Computed values

Q: What does HSE06 give for CuMn2NaAs2 (I4_1md, No. 109)?
A: The E_form is -0.50 eV/atom.

Task: estimate the PBEsol result for cubic BAs (+1.6% biaxial strain in the (111) plane, other dimensions held).
Answer: mh* (harmonic average over directions) 0.230 m_0, E_strain 7.839 meV per atom and mean biaxial stress (tension positive) 5.641 GPa

Task: estimate the linear response in PBEsol result for Ag2Hg (Immm).
Answer: EPC constant λ 0.28

Q: What does r2SCAN, of the electrons alone, at long wavelengths give for InMgCl3 (R-3c, No. 167)?
A: The n_max − n_min is 0.005 and the index of refraction (n) is 1.968.

Task: estimate the optB88-vdW result for a Sb-for-Te substitution in alpha-MoTe2 (1 in 16) (remark: doubtful: it includes the strain energy of another functional's geometry).
Answer: ΔE_sub 1.13 eV

Q: What does rev-vdW-DF2 give for a 2D sheet of B2CSe (R3m, No. 160) (3 layers)?
A: The energy of cleavage is 0.44 J m⁻².

Task: estimate the r2SCAN result for VTaC2 (P-6m2, No. 187) (on the lattice of TaNbC2).
Answer: N(E) within ~0.2 eV of EF 0.620 states/eV per atom, Fermi-surface average of vF 4.095 10⁵ m/s, intraband plasma frequency ωp (isotropic average) 4.934 eV, free-carrier plasma energy in the ab plane 4.219 eV, c-axis Drude plasma frequency 6.117 eV and bulk resistivity × MFP, directional mean 9.258 10⁻¹⁶ Ω m²

Task: estimate the r2SCAN result for CuPtO2 (Pmmm).
Answer: theoretical density 10.14 g/cm3, decomposition energy ΔEd (compound minus competing phases) 60 meV per atom, cohesive energy (E_coh) 4.42 eV/atom and N(EF) 0.35 per eV per atom

Q: What does r2SCAN+rVV10 give for Te6O11Cl2 (Cmcm)?
A: The atomic volume is 16.0 Å3/atom.
In experiments on Te6O11Cl2 (P21/m), the volume is 16.12 Å³/atom (diffraction).

Q: What does r2SCAN give for Ir4Rh4Mg4Si8H (Fmm2, No. 42) (no spin)?
A: The theoretical density is 7.93 g/cm3, the cohesive energy (E_coh) is 5.27 eV/atom and the N(EF) is 0.251 per eV per atom.

Q: What does r2SCAN give for cubic LaH2 (+2% biaxial strain in the (001) plane) (remark: without LO-TO splitting)?
A: The top zone-centre optical mode is 945 cm-1.

Q: What does PBE+D3(BJ) give for a 2D sheet of rhombohedral Sb2Se3 (R-3m, No. 166) (1 layer)?
A: The ⟨dNN⟩ is 2.828 Å, the thickness d from the bottommost to the topmost atom is 6.895 Å and the lattice parameter a is 3.997 Å.